{"formula": "NiMg2LaBa", "sg": "P4/mmm, #123", "xc": "DFT-r2SCAN", "E_hull [meV per atom]": 45, "crystal binding energy relative to isolated atoms [eV/atom]": 2.93, "N(EF) [per eV per atom]": 0.53, "bare linear specific-heat coefficient γb [mJ/(mol K²)]": 6.30, "D_calc [g cm⁻³]": 4.35}
{"formula": "Ir2SrBa", "sg": "Amm2, #38", "xc": "DFT-r2SCAN", "E_hull [meV per atom]": 36, "crystal binding energy relative to isolated atoms [eV/atom]": 4.82, "N(EF) [per eV per atom]": 0.42, "bare linear specific-heat coefficient γb [mJ/(mol K²)]": 3.96, "D_calc [g cm⁻³]": 8.57, "heat of formation with spin-orbit effects included [eV/atom]": -0.289}
{"formula": "Ni2TiHf", "sg": "P2_1/m, #11", "xc": "DFT-r2SCAN", "E_hull [meV per atom]": 1, "crystal binding energy relative to isolated atoms [eV/atom]": 5.54, "N(EF) [per eV per atom]": 0.61, "bare linear specific-heat coefficient γb [mJ/(mol K²)]": 5.80, "D_calc [g cm⁻³]": 9.67, "heat of formation with spin-orbit effects included [eV/atom]": -0.454}
{"formula": "Sc2LaP3", "sg": "P-3m1, #164", "xc": "DFT-r2SCAN", "E_hull [meV per atom]": 69, "crystal binding energy relative to isolated atoms [eV/atom]": 5.36, "N(EF) [per eV per atom]": 0.10, "bare linear specific-heat coefficient γb [mJ/(mol K²)]": 1.44, "D_calc [g cm⁻³]": 4.12}
{"formula": "WNd2C2", "sg": "P4_2/mnm, #136", "xc": "DFT-r2SCAN", "remark": "4f levels left out", "E_hull [meV per atom]": 0.0, "N(EF) [per eV per atom]": 0.46, "bare linear specific-heat coefficient γb [mJ/(mol K²)]": 5.45, "D_calc [g cm⁻³]": 9.37, "heat of formation with spin-orbit effects included [eV/atom]": -0.290}
{"formula": "Nb5As4", "sg": "I4/m", "xc": "DFT-r2SCAN", "E_hull [meV per atom]": 30, "crystal binding energy relative to isolated atoms [eV/atom]": 5.56, "N(EF) [per eV per atom]": 0.34, "bare linear specific-heat coefficient γb [mJ/(mol K²)]": 7.20, "D_calc [g cm⁻³]": 7.46}
{"formula": "SnAg2Mg8", "sg": "C2/m, #12", "xc": "DFT-r2SCAN", "E_hull [meV per atom]": 108, "crystal binding energy relative to isolated atoms [eV/atom]": 2.12, "N(EF) [per eV per atom]": 0.33, "bare linear specific-heat coefficient γb [mJ/(mol K²)]": 8.6, "D_calc [g cm⁻³]": 3.62, "heat of formation with spin-orbit effects included [eV/atom]": -0.059}
{"formula": "Bi4Sc2Ca3", "sg": "C2/m, #12", "xc": "r²SCAN+rVV10", "E_hull [meV per atom]": 113, "crystal binding energy relative to isolated atoms [eV/atom]": 3.66, "N(EF) [per eV per atom]": 0.11, "bare linear specific-heat coefficient γb [mJ/(mol K²)]": 2.34, "D_calc [g cm⁻³]": 6.31, "heat of formation with spin-orbit effects included [eV/atom]": -0.837}
{"formula": "TlH8Te2", "sg": "C2/m, #12", "xc": "r²SCAN+rVV10", "E_hull [meV per atom]": 92, "crystal binding energy relative to isolated atoms [eV/atom]": 2.33, "N(EF) [per eV per atom]": 0.18, "bare linear specific-heat coefficient γb [mJ/(mol K²)]": 4.6, "D_calc [g cm⁻³]": 3.76, "heat of formation with spin-orbit effects included [eV/atom]": 0.049}
{"formula": "RbAu4In6", "sg": "P-6m2", "xc": "DFT-r2SCAN", "E_hull [meV per atom]": 4, "crystal binding energy relative to isolated atoms [eV/atom]": 2.95, "N(EF) [per eV per atom]": 0.32, "bare linear specific-heat coefficient γb [mJ/(mol K²)]": 8.1, "D_calc [g cm⁻³]": 9.99, "heat of formation with spin-orbit effects included [eV/atom]": -0.333}
{"formula": "SnMgSc2C", "sg": "P4/mmm, #123", "xc": "DFT-r2SCAN", "E_hull [meV per atom]": 0.0, "crystal binding energy relative to isolated atoms [eV/atom]": 4.80, "N(EF) [per eV per atom]": 0.09, "bare linear specific-heat coefficient γb [mJ/(mol K²)]": 1.10, "D_calc [g cm⁻³]": 4.50, "heat of formation with spin-orbit effects included [eV/atom]": -0.675}
{"formula": "PtMg3", "sg": "P6_3cm, #185", "xc": "DFT-r2SCAN", "E_hull [meV per atom]": 0.0, "crystal binding energy relative to isolated atoms [eV/atom]": 3.32, "N(EF) [per eV per atom]": 0.46, "bare linear specific-heat coefficient γb [mJ/(mol K²)]": 4.28, "D_calc [g cm⁻³]": 5.92, "heat of formation with spin-orbit effects included [eV/atom]": -0.607, "measured": "formation enthalpy = -215.6 kJ/mol, or -0.5586 eV/atom (powder, 298 K, solution calorimetry)"}
{"formula": "Ga2CoFe", "sg": "P4/mmm, #123", "xc": "DFT-r2SCAN", "E_hull [meV per atom]": 93, "crystal binding energy relative to isolated atoms [eV/atom]": 3.86, "N(EF) [per eV per atom]": 0.23, "bare linear specific-heat coefficient γb [mJ/(mol K²)]": 2.20, "D_calc [g cm⁻³]": 8.63}
{"formula": "CrCu3F8", "sg": "C2, #5", "xc": "r²SCAN+U", "E_hull [meV per atom]": 103, "N(EF) [per eV per atom]": 0.18, "bare linear specific-heat coefficient γb [mJ/(mol K²)]": 5.3, "D_calc [g cm⁻³]": 4.21}
{"formula": "LaAgAl4", "sg": "C2/m", "xc": "DFT-r2SCAN", "E_hull [meV per atom]": 87, "crystal binding energy relative to isolated atoms [eV/atom]": 3.83, "N(EF) [per eV per atom]": 0.32, "bare linear specific-heat coefficient γb [mJ/(mol K²)]": 4.50, "D_calc [g cm⁻³]": 4.80}
{"formula": "ZnMg2Ca", "sg": "Cmcm, #63", "xc": "DFT-r2SCAN", "E_hull [meV per atom]": 0.0, "crystal binding energy relative to isolated atoms [eV/atom]": 1.92, "N(EF) [per eV per atom]": 0.51, "bare linear specific-heat coefficient γb [mJ/(mol K²)]": 4.84, "D_calc [g cm⁻³]": 2.65}
{"formula": "Y8PdS3", "sg": "P63mc", "xc": "r²SCAN+rVV10", "E_hull [meV per atom]": 107, "crystal binding energy relative to isolated atoms [eV/atom]": 5.25, "N(EF) [per eV per atom]": 0.60, "bare linear specific-heat coefficient γb [mJ/(mol K²)]": 16.9, "D_calc [g cm⁻³]": 4.71}
{"formula": "Zn3NiY10", "sg": "P6_3/mmc, #194", "xc": "DFT-r2SCAN", "E_hull [meV per atom]": 14, "crystal binding energy relative to isolated atoms [eV/atom]": 3.81, "N(EF) [per eV per atom]": 0.60, "bare linear specific-heat coefficient γb [mJ/(mol K²)]": 19.9, "D_calc [g cm⁻³]": 5.08}
{"formula": "InYCa2", "sg": "P4mm, #99", "xc": "DFT-r2SCAN", "E_hull [meV per atom]": 105, "crystal binding energy relative to isolated atoms [eV/atom]": 2.95, "N(EF) [per eV per atom]": 0.74, "bare linear specific-heat coefficient γb [mJ/(mol K²)]": 7.00, "D_calc [g cm⁻³]": 3.47}
{"formula": "Ga3Zn2Ag", "sg": "Fddd, #70", "xc": "DFT-r2SCAN", "E_hull [meV per atom]": 99, "crystal binding energy relative to isolated atoms [eV/atom]": 2.31, "N(EF) [per eV per atom]": 0.27, "bare linear specific-heat coefficient γb [mJ/(mol K²)]": 3.78, "D_calc [g cm⁻³]": 7.38}
{"formula": "Al5Ag", "sg": "Pmmm, #47", "xc": "DFT-r2SCAN", "E_hull [meV per atom]": 40, "crystal binding energy relative to isolated atoms [eV/atom]": 3.45, "N(EF) [per eV per atom]": 0.36, "bare linear specific-heat coefficient γb [mJ/(mol K²)]": 5.04, "D_calc [g cm⁻³]": 4.14}
{"formula": "AuRh3Sc4", "sg": "Pmmm, #47", "xc": "DFT-r2SCAN", "E_hull [meV per atom]": 41, "crystal binding energy relative to isolated atoms [eV/atom]": 5.46, "N(EF) [per eV per atom]": 0.49, "bare linear specific-heat coefficient γb [mJ/(mol K²)]": 9.20, "D_calc [g cm⁻³]": 8.23, "heat of formation with spin-orbit effects included [eV/atom]": -0.986}
{"formula": "Hf6CO", "sg": "P-31c, #163", "xc": "DFT-r2SCAN", "E_hull [meV per atom]": 43, "crystal binding energy relative to isolated atoms [eV/atom]": 7.07, "N(EF) [per eV per atom]": 0.22, "bare linear specific-heat coefficient γb [mJ/(mol K²)]": 4.16, "D_calc [g cm⁻³]": 12.9, "heat of formation with spin-orbit effects included [eV/atom]": -0.992}
{"formula": "ZrLaAs2", "sg": "R-3m, #166", "xc": "DFT-r2SCAN", "E_hull [meV per atom]": 31, "crystal binding energy relative to isolated atoms [eV/atom]": 5.39, "N(EF) [per eV per atom]": 0.44, "bare linear specific-heat coefficient γb [mJ/(mol K²)]": 4.16, "D_calc [g cm⁻³]": 6.48}